DFT results

We ran HSE06 on ordered scheelite-type Bi3FeMo2O12 (lattice parameters and atomic positions from r2SCAN+U) (remark: on the structure from r²SCAN+U, of the electrons alone, at long wavelengths) and found that its refractive index is 2.26 and its birefringence is 0.0974.
We ran BLYP on calcite-type FeCO3 (remark: of the electrons alone, at long wavelengths) and found that its refractive index is 2.31 and its birefringence is 0.443. In the lab, FeCO3 (R-3c) shows a refractive index of 1.79 (siderite, at 589 nm, mean of principal indices) and a size of the birefringence of 0.234 (siderite, at 589 nm).
We ran PBE0, of the electrons alone, at long wavelengths on Lu6HfO11 (Cmc2_1, orthorhombic) and found that its refractive index is 1.824 and its birefringence is 0.044.
When zinc-blende BP (F-43m, cubic) is calculated with HSE06 (remark: of the electrons alone, at long wavelengths), the refractive index is 2.89 and the birefringence is 0.000. Measurements on it find a refractive index of 3.3 (at 496 nm, 298 K, Brewster angle).
When La2Mo2O9 (P1, triclinic) is calculated with r2SCAN, of the electrons alone, at long wavelengths, the refractive index is 2.090 and the birefringence is 0.110.
When LiMgVO4 (Cmcm) is calculated with HSE06 (remark: of the electrons alone, at long wavelengths), the refractive index is 1.81 and the birefringence is 0.0237.
We ran r²SCAN on Ca2AlTaO6 (P21/c) (remark: of the electrons alone, at long wavelengths) and found that its refractive index is 2.00 and its birefringence is 0.0143.
When orthorhombic perovskite SmScO3 is calculated with HSEsol (remark: of the electrons alone, at long wavelengths), the refractive index is 2.06 and the birefringence is 0.0512. In experiments on SmScO3 (Pnma), the refractive index is 2.07 (film, ellipsometry at 400 nm).